Computed values

As measured, C8H9NOS (P-1) has a volume of 10.35 Å³/atom (223 K, diffraction). C8H9NOS (space group P-1) was studied in r2SCAN+rVV10, where its mean atomic volume equals 9.6 Å³/atom.
Os₂Te₃Se (space group P2₁, monoclinic) was studied in r2SCAN+rVV10, where its mean atomic volume equals 21.0 Å³/atom.
Within rMS-RPBEl, Cs₃Bi₃Te₂SSe₃ (space group Cm, monoclinic) is found to have a mean atomic volume of 37.6 Å³/atom.
MnNBr₃ (space group C2/m, monoclinic) was studied in r2SCAN+U+rVV10, where its mean atomic volume equals 32.0 Å³/atom.